| Element | Ionization energy (eV) |
|---|---|
| lithium (Li) | 5.39 |
| chromium (Cr) | 6.77 |
| Es | 6.37 |
| americium (Am) | 5.97 |
| hafnium (Hf) | 6.83 |
| nickel (Ni) | 7.64 |
| strontium (Sr) | 5.69 |
| aluminum (Al) | 5.99 |
| thorium (Th) | 6.31 |
| indium (In) | 5.79 |